First-principles data

compound; space group; case; experiment; method; remark; result
Sr2ZnBiAs; Cmc2_1; T/K = 600; -; r2SCAN+rVV10; -; "lattice thermal conductivity along the a axis 1.1 W/(m·K); b-axis lattice thermal conductivity 0.53 W/(m·K); lattice thermal conductivity κl in the c direction 0.61 W/(m·K)"
Ba2CoPtN; P4/mmm; pressurized to 4 GPa; -; PBEsol+DMFT; -; "largest persistent d-electron local moment in the paramagnet 1.497 μ_B; maximum short-time (τ = 0) d-shell moment 1.891 μ_B"
cubic mercuric fluoride; -; -; formation enthalpy = -422.6 kJ/mol, or -1.46 eV/atom (cubic, 298 K); revPBE; -; E_f -1.22 eV per atom
CoIr5Ga6; Cmmm; -; -; r2SCAN; -; "ρλ figure of merit along the worst transport axis 20.4 ×10⁻¹⁶ Ω m²; degree of spin polarization of the current -8 %"
Sc2InC; R-3m; -; -; HSE06; -; calculated band-gap energy 0.00 eV
La8Ge3Se4S; R-3m; -; -; r2SCAN+rVV10; -; "principal EFG component Vzz at the Ge site 0.81 ×10²¹ V/m²; EFG asymmetry (Ge) 0.98; Ge quadrupolar coupling constant CQ (absolute value) 3.84 MHz; highest zero-field quadrupole resonance frequency of the Ge nuclei 0.587 MHz; principal EFG component Vzz at the S site 0.89 ×10²¹ V/m²; EFG asymmetry (S) 0.00"
LaY5As6; C2/m; -; -; r2SCAN; -; electronic DOS in a window of about ±0.4 eV centered on the Fermi energy 0.085 states/eV per atom
KNaNi2O4; C2/m; -; -; r2SCAN+U; -; "shear modulus μ 73 GPa; elastic modulus (E) 180 GPa"
SrSb; P6_3/mmc; -; -; r2SCAN+rVV10; -; "unscreened free-carrier plasma energy ħω_p 4.32 eV; unscreened plasma energy (minimum over polarisation directions) 0.97 eV; lowest volume plasmon energy Ep 11.67 eV; interband absorption onset energy 1.81 eV; percentage of solar radiation absorbed by an opaque slab 58 %"
Fe4Co3Rh; P4/mmm; -; -; r2SCAN; -; compression modulus 200 GPa
ZnSc6S4; C2/m; spin-orbit: if heavy; -; r2SCAN; -; "Allen–Dynes logarithmic average frequency 20.6 meV; λep⟨(ħω)²⟩ in r²SCAN, including any correction for spin–orbit coupling 176 meV²"
ZrO2 (zirconia); P4_2/nmc; Ru_{Zr} center; -; HSE06; further charges may be stable; "ZPL energy for electron capture by the 0 charge state 2.88 eV; reorganisation energy λ for electron capture by a centre of charge 0 1.36 eV; average vibrational quantum for electron capture by a centre of charge 0 62 meV; lower bound on the Huang–Rhys factor S for electron capture in charge state 0 21.9; classical electron capture barrier for charge state 0 0.43 eV; peak emission energy Eem for electron capture at charge 0 (if radiative) 1.53 eV"
LuSe5; Cmcm; pressurized to 4.5 GPa; -; TPSS; -; electronic DOS in a window of about ±0.4 eV centered on the Fermi energy 0.422 states/eV per atom
Eu5Sn3S12; Pmc2_1; -; -; r2SCAN; -; "shortest Sn–S bond length 2.44 Å; shortest Eu–S bond length 2.82 Å"
Ga3PTe3; Cm; electron transport; -; r2SCAN with spin–orbit coupling; The undoped crystal's own electrons and holes change the coefficient by 10 μV/K or more up to 10¹⁸ per cm³ at 300 K, up to 10¹⁹ at 600 K and up to 10²⁰ at 900 K, and the second set's often at heavier doping and lower temperature too. Those values hang on the gap, and on giving electrons and holes the same relaxation time. r2SCAN usually makes a gap too narrow. HSE06 gives these bands a gap of 0.38 eV; "300 K Seebeck coefficient when doped to 1e+18 carriers per cubic centimeter -100 μV K⁻¹; 300 K Seebeck coefficient when doped to 1e+19 carriers per cubic centimeter -158 μV K⁻¹; 300 K Seebeck coefficient when doped to 1e+20 carriers per cubic centimeter -80 μV K⁻¹; 300 K Seebeck coefficient when doped to 1e+21 carriers per cubic centimeter -26 μV K⁻¹"
La2Zn2O5; Pnma; -; -; r2SCAN shifted to the HSE06 gap; -; "long-wavelength limit of the optical refractive index n∞ 2.02; optical permittivity ε_opt 4.07; refractive index at 589 nm 2.06; double refraction at long wavelengths 0.033; Δn at 589 nm 0.035; Abbe coefficient 36"
zinc blende beryllium selenide; F-43m; (111)-plane biaxial strain: -1%; -; GFN1-xTB (tight binding); -; volume per atom 16.7 A^3/atom
CaP (calcium monophosphide); P-62m; -; -; HSE06 with spin–orbit coupling; -; "undoped conductivity σ divided by scattering time τ at 600 K 0.00051 ×10¹⁸ per Ω m s; undoped conductivity σ divided by scattering time τ at 900 K 0.024 ×10¹⁸ per Ω m s"
wolframite indium niobate; -; -; a = 4.836, b = 5.771, c = 5.144 Å (powder X-ray diffraction, on the paper's own axes); HSE06; -; "cell length a 4.844 Å; cell length b 5.791 Å; lattice constant c 5.140 Å; lattice parameter β 91.10 degrees"
Sb2O2(SO4); P2_12_12; electron transport; -; HSE06 with spin–orbit coupling; -; peak thermoelectric power factor per relaxation time at room temperature for a thermopower magnitude of 100 μV/K or more 13 ×10¹⁰ W/(m K² s)
MnAl2Si(0001) surface; P6_3/mmc; terminated by Al over MnSi; -; r2SCAN; -; m_loc of the uppermost Mn sites 1.43 μ_B
Pt2Si (diplatinum silicide); P-62m; -; -; r2SCAN; -; compression modulus 218 GPa
In2SnS; I-42d; electron transport; -; HSE06 with spin–orbit coupling; -; "(S²σ/τ)_max at room temperature 0.72 ×10¹⁰ W/(m K² s); (S²σ/τ)_max at T = 600 K 2.0 ×10¹⁰ W/(m K² s); (S²σ/τ)_max at T = 900 K 3.8 ×10¹⁰ W/(m K² s)"
Zr4AgIn5; P4/mmm; -; -; r2SCAN; -; "ε2^inter(0.5 eV) 26; ε2^inter(0.75 eV) 22; ε2^inter(1 eV) 19; ε2^inter(1.25 eV) 24; ε2^inter(1.5 eV) 22; ε2^inter(2 eV) 19"
D03 Fe3Co; Fm-3m; -; -; r2SCAN; -; "Fermi-level DOS projected onto Fe 3d orbitals (per eV per Fe atom) 0.25; Fermi-level DOS projected onto Co 3d orbitals (per eV per Co atom) 0.26"
RbKCrO3; P-1; -; -; r2SCAN+U; -; magnetic moment at the Cr site 1.58 μ_B
CrPt3; P6_3/mmc; AFM ↑↓↑↓; CrPt3 (Pm-3m): ordered moment = 2.88 μB (for Cr, polarized neutron diffraction); r2SCAN; -; largest single-site spin moment (m_max) 3.250 μ_B
CaCu2Al2; I4/mmm; (100) surface, 8.3 Å film; -; LDA; -; work function Φ 3.61 eV
MgB9N; R-3m; free holes; -; HSE06 with spin–orbit coupling; -; "300 K Seebeck coefficient when doped to 1e+18 carriers per cubic centimeter 534 μV K⁻¹; 300 K Seebeck coefficient when doped to 1e+19 carriers per cubic centimeter 340 μV K⁻¹; 300 K Seebeck coefficient when doped to 1e+20 carriers per cubic centimeter 173 μV K⁻¹; 300 K Seebeck coefficient when doped to 1e+21 carriers per cubic centimeter 57 μV K⁻¹"
CoGaAl2; Cmcm; -; -; r2SCAN; -; magnetization M 0.00 Bohr magnetons per atom
ErReO5; I-4; -; -; PBE0; 4f levels left out; calculated min. direct gap 5.13 eV
AgTa4S8; Pm; -; -; r2SCAN+rVV10; -; Fermi-level density of states 0.37 per eV per atom